YH3 (P-3c1, Z = 6, diffraction) by measurement -> cell volume V 229.7 Å³, or 9.57 Å³ per atom
K2ZrSi2O7 (P21/c, Z = 4, diffraction) by measurement -> cell volume V 681.7 Å³, or 14.20 Å³ per atom
YbAgO2 (R-3m, hexagonal axes, Z = 3, powder XRD) by measurement -> cell volume V 190.5 Å³, or 15.88 Å³ per atom
YN (B1, Fm-3m, Z = 4) by measurement -> cell volume V 117.2 Å³, or 14.66 Å³ per atom
Rh2VSn (tetragonally distorted Heusler, I4/mmm, 8 atoms per cell) by measurement -> cell volume V 120.3 Å³, or 15.04 Å³ per atom
Cu2CdSnSe4 (I-42m, 16 atoms per cell, experimental column) by measurement -> cell volume V 388.1 Å³, or 24.26 Å³ per atom
V3P4O15 (Pnma, Z = 4, diffraction) by measurement -> cell volume V 1115 Å³, or 12.68 Å³ per atom
ZrMo2 (Laves, Fd-3m, 24 atoms per cell) by measurement -> cell volume V 437.4 Å³, or 18.23 Å³ per atom
H2C2N (Pna21, 40 atoms per cell, 222 K, diffraction) by measurement -> cell volume V 417.5 Å³, or 10.44 Å³ per atom
H12PbC4I4N2 (Pna21, Z = 4, 298 K, diffraction) by measurement -> cell volume V 1415 Å³, or 15.38 Å³ per atom
K21Tl3Te12O16 (R-3c, hexagonal axes, Z = 6, 293 K, diffraction) by measurement -> cell volume V 9718 Å³, or 31.15 Å³ per atom
ScAu2 (MoSi2 type, I4/mmm, 6 atoms per cell) by measurement -> cell volume V 107.4 Å³, or 17.90 Å³ per atom